{"formula": "RaCO3", "sg": "Pmmn", "xc": "r2SCAN", "ΔEf [eV/atom]": -2.35}
{"formula": "ZrGeC₂", "sg": "#160", "xc": "MACE-MPA-0 (machine-learned potential)", "ΔEf [eV/atom]": 0.33}
{"formula": "LiEuAs", "sg": "#189", "xc": "PBE", "ΔEf [eV/atom]": -1.05}
{"formula": "Ba₂IrPtBr", "sg": "#187", "xc": "LDA", "ΔEf [eV/atom]": -1.07}
{"formula": "ordered Sc₀.₅Al₀.₅N", "sg": "#166", "xc": "r2SCAN", "ΔEf [eV/atom]": -1.36}
{"formula": "Hf₂TiC₃", "sg": "#71", "xc": "PBEsol", "ΔEf [eV/atom]": -0.95}
{"formula": "Y₂Ru₃Ge₅", "sg": "#72", "xc": "r2SCAN", "ΔEf [eV/atom]": -0.68}
{"formula": "EuH2", "sg": "Pnma", "xc": "r²SCAN+rVV10", "ΔEf [eV/atom]": -0.71}
{"formula": "ordered Mg₀.₅Hg₀.₅Br₂", "sg": "#166", "xc": "HSE06+D3", "ΔEf [eV/atom]": -1.08}
{"formula": "Na₂PbTiO₄", "sg": "#7", "case": "spin polarization neglected", "xc": "r2SCAN", "ΔEf [eV/atom]": -2.23}
{"formula": "ordered Sn₀.₅Si₁.₅GeC", "sg": "#8", "xc": "LDA", "remark": "doubtful: it includes the strain energy of another functional's geometry", "ΔEf [eV/atom]": 0.42}
{"formula": "ordered CdS₀.₆Se₀.₄", "sg": "#8", "xc": "PBEsol", "ΔEf [eV/atom]": -0.61}
{"formula": "Nb₂CN", "sg": "#194", "xc": "r2SCAN", "ΔEf [eV/atom]": -0.92}
{"formula": "Bi₂HgS₄", "sg": "#12", "xc": "r²SCAN+rVV10", "ΔEf [eV/atom]": -0.35}
{"formula": "D019 Ti₃Sn", "sg": "#194", "xc": "r2SCAN", "ΔEf [eV/atom]": -0.33}
{"formula": "CaNi₂P₂", "sg": "#139", "xc": "PW91", "remark": "doubtful: it includes the strain energy of another functional's geometry", "ΔEf [eV/atom]": -0.88}
{"formula": "La₂MgGeO₆", "sg": "#148", "xc": "HSE06", "ΔEf [eV/atom]": -2.95}
{"formula": "defect chalcopyrite CdIn₂Te₄", "sg": "#82", "xc": "PET-OMAD-S (machine-learned potential)", "ΔEf [eV/atom]": -0.32}
{"formula": "FeAlF6", "sg": "R-3", "xc": "r²SCAN+U", "ΔEf [eV/atom]": -3.25}
{"formula": "Rb2NbSbO6", "sg": "Fm-3m", "xc": "r2SCAN", "ΔEf [eV/atom]": -2.17}
{"formula": "LiMg₂TcN₄", "sg": "#33", "xc": "r2SCAN", "ΔEf [eV/atom]": -0.69}
{"formula": "TlTiOF₃", "sg": "#25", "xc": "r2SCAN", "ΔEf [eV/atom]": -3.02}
{"formula": "CoBrCl", "sg": "#24", "xc": "r²SCAN+U+rVV10", "ΔEf [eV/atom]": -0.81}
{"formula": "Ba₂SrO₃", "sg": "#139", "xc": "r²SCAN+rVV10", "ΔEf [eV/atom]": -2.87}
{"formula": "AcCuSb2", "sg": "I4/mmm", "xc": "r²SCAN+rVV10", "ΔEf [eV/atom]": -0.80}
{"formula": "LaCuAl₃", "sg": "#107", "xc": "r²SCAN+rVV10", "ΔEf [eV/atom]": -0.51}
{"formula": "ZnC₂H₅Cl", "sg": "#31", "xc": "r²SCAN+rVV10", "ΔEf [eV/atom]": -0.31}
{"formula": "PtO2", "sg": "C2/m", "xc": "r2SCAN", "ΔEf [eV/atom]": -0.61, "expt.": "PtO2 (phase not stated): formation enthalpy -134 kJ/mol, or -0.464 eV/atom (298 K)"}
{"formula": "TaMoO4", "sg": "P2/c", "xc": "r²SCAN+rVV10", "ΔEf [eV/atom]": -2.60}
{"formula": "CsRh3SnS2", "sg": "R-3m", "xc": "r2SCAN", "ΔEf [eV/atom]": -0.51}
{"formula": "MoOF₄", "sg": "#79", "xc": "r²SCAN+D4", "ΔEf [eV/atom]": -2.63, "expt.": "MoOF4 (P21/c): formation enthalpy -1380 kJ/mol, or -2.384 eV/atom (alkaline hydrolysis calorimetry)"}
{"formula": "SrAgAl", "sg": "#198", "xc": "r2SCAN", "ΔEf [eV/atom]": -0.24}